Calculations on Na2MgSe2 (C2/m) with HSE yield an average volume per atom of 25.8 Å³ per atom. With PBEsol+DMFT at 600 K with a fixed double counting, paramagnetic, we obtain for YCoNi2 (R-3m) (double counting: fixed, kelvin: 600) a DMFT spectral gap in the paramagnetic state of 0.0 eV, a DFT+DMFT mass enhancement factor of 2.0, a Sommerfeld coefficient γ per formula unit from DMFT of 39.6 mJ/(mol K²), a maximum persistent local magnetic moment along one axis in the paramagnetic state (DMFT) of 0.8 μ_B and a largest instantaneous local magnetic moment along one axis from DMFT of 1.56 μ_B. Calculations on cristobalite-like boron phosphate with PET-OMAD-S (machine-learned potential) yield a lowest optical phonon frequency at Γ (imaginary shown as negative) of 223.1 cm⁻¹, an average κ_L at 300 K of 46.07 W/m-K, a phonon thermal conductivity κ_ph in the plane normal to c at 300 K of 49.04 W/m-K, a c-axis κ_lat at 300 K of 40.12 W/m-K and an isotropic average of the lattice thermal conductivity tensor at 300 K in the absence of isotopic disorder of 46.27 W/m-K. With PET-OMat-S+D3(BJ) (machine-learned potential), we obtain for a sheet of ordered AlTe0.5Se0.5 (R3m) (2 monolayers) a cleaving energy of 0.28 J m⁻². With HSE, we obtain for AgAl2SbTe2 (I-4m2) a theoretical direct band gap of 1.39 eV. Calculations on a (11-20) film of WTiC2 (~8 Å slab cut parallel to the {110} planes of the cubic parent structure) with GGA-PBE yield a work function φ of 3.92 eV. Calculations on ordered AlP0.5Sb0.5 (P-4m2) (uniaxial strain ∥ [001]: -0.75%) with LAK yield a hole conductivity effective mass (directional harmonic mean) of 0.268 mₑ, a strain energy per atom of 0.421 meV atom⁻¹ and a uniaxial stress σ (positive in tension) of -0.616 GPa. Calculations on ScIrSi3 (I4mm) with GGA-PBE yield a heat of formation of -0.63 eV atom⁻¹. Calculations on ordered Hf0.5Ti0.5N (P-6m2) with DFT-LDA yield a heat of formation of -2.09 eV atom⁻¹. With r2SCAN+rVV10, we obtain for Sn(NH3)2Br2 (C2/m) a mass density of 3.18 g/cm^3 and a cohesive energy (E_coh) of 3.25 eV atom⁻¹. Calculations on calcium metaniobate (P42/mnm) (under biaxial strain of -3.6% in the (001) plane) with r²SCAN yield a theoretical minimum direct energy gap of 2.842 eV. With GGA-PBEsol, we obtain for LiSrPo3 (Cmcm) a net magnetic moment μ of 0.00 Bohr magnetons per atom. Calculations on ordered Mg0.5Cd0.5S (I-42d) with r2SCAN+rVV10 yield a net magnetic moment μ of 0.00 Bohr magnetons per atom. Experimentally, unstrained BN (phase not stated) has a band gap of 5.8 eV (298 K). Calculations on w-boron nitride (shear strain of +0.75% between the [11-20] and [0001] directions) with revPBE yield a theoretical bandgap of 5.37 eV. With r²SCAN, we obtain for Pd2CuH3 (Imm2) a mass density of 8.77 g/cm^3, a cohesive energy (E_coh) of 3.21 eV atom⁻¹ and a density of states at the Fermi energy of 0.24 per eV per atom. With r²SCAN, we obtain for α-RuP4 (P21/c) a net magnetic moment μ of 0.00 Bohr magnetons per atom. With GGA-PBEsol, we obtain for rock-salt SrS (Fm-3m) (+2.4% uniaxial strain along [111]) a lowest optical phonon frequency at Γ (imaginary shown as negative) of 179.7 cm⁻¹, an average κ_L at 300 K of 11.24 W/m-K, a phonon thermal conductivity κ_ph in the plane normal to c at 300 K of 11.32 W/m-K, a c-axis κ_lat at 300 K of 11.10 W/m-K and an isotropic average of the lattice thermal conductivity tensor at 300 K in the absence of isotopic disorder of 11.33 W/m-K. Calculations on LiCaAs (Pnma) with HSE yield a theoretical direct band gap of 1.79 eV. Calculations on Ra3SeF4 (R-3m) with r2SCANh yield a heat of formation of -3.63 eV atom⁻¹. With HSE, we obtain for K2AgP (Cmcm) a theoretical direct band gap of 1.95 eV. Experimentally, unstrained CaF2 (fluorite, Fm-3m) has a highest zone-centre phonon of 320 cm⁻¹ (Raman spectroscopy). Calculations on cubic calcium fluoride (under biaxial strain of -1% in the (001) plane) with GGA-PBEsol (remark: without LO-TO splitting) yield a maximum zone-center phonon frequency (no LO-TO splitting) of 332 cm⁻¹. With r2SCAN+U, we obtain for Cr5O12 (Pbcn) an average volume per atom of 14.1 Å³ per atom. With r²SCAN, we obtain for MgMnF6 (R-3) (remark: the magnetic order is undecided) a largest local moment of 2.43 μ_B, a magnetization of 0.37 T and an energy advantage of parallel spin alignment over the best alternative arrangement of 0.0 meV per magnetic atom. With r²SCAN, we obtain for NiAgIn2 (Fm-3m) a DOS near E_F (about ±0.2 eV) of 0.254 states/eV per atom, a mean magnitude of the group velocity on the Fermi surface of 10.96 10⁵ m/s, a direction-averaged ω_p of 7.031 eV and a direction-averaged resistivity scaling figure of merit (ρ_0λ) of 11.39 10⁻¹⁶ Ω m².